{"compound": "YLuO3", "space_group": "P3m1", "method": "HSE06@PBE", "calculated energy gap [eV]": 6.17}
{"compound": "Ag₃BiI₆", "space_group": "C2", "method": "HSE06", "calculated energy gap [eV]": 2.75}
{"compound": "Sb₂AsS₂", "space_group": "C2/m", "method": "HSE06", "calculated energy gap [eV]": 0.68}
{"compound": "Gd₂AuBi₄", "space_group": "P4̄m2", "method": "PBEsol", "calculated energy gap [eV]": 0.00}
{"compound": "Rb₂CoSe₂F", "space_group": "P3̄m1", "method": "HSE06", "calculated energy gap [eV]": 1.71}
{"compound": "YCu₃P₂", "space_group": "P3̄m1", "method": "r2SCAN", "calculated energy gap [eV]": 0.00}
{"compound": "TiNbI₆", "space_group": "Fm3̄m", "system": "1 GPa", "method": "PBEsol", "calculated energy gap [eV]": 0.00}
{"compound": "LiIn₃As₂Se₂", "space_group": "P4̄m2", "method": "HSE06", "calculated energy gap [eV]": 1.10}
{"compound": "La₂ZnTiO₆ (lanthanum zinc titanate)", "space_group": "P2₁/c", "method": "HSE06", "calculated energy gap [eV]": 4.69, "lab value": "band gap = 3.9 eV (powder, diffuse reflectance)"}
{"compound": "AgGaSnSe4", "space_group": "I-4", "method": "HSE06", "calculated energy gap [eV]": 1.84, "lab value": "AgGaSnSe4 (tetragonal): band gap = 1.7 eV"}
{"compound": "strontiofluorite (strontium fluoride)", "system": "biaxially strained by -2.4% in the (001) plane", "method": "PBE", "calculated energy gap [eV]": 6.76}
{"compound": "TlPbSeCl", "space_group": "P4/mmm", "method": "HSE06", "calculated energy gap [eV]": 0.45}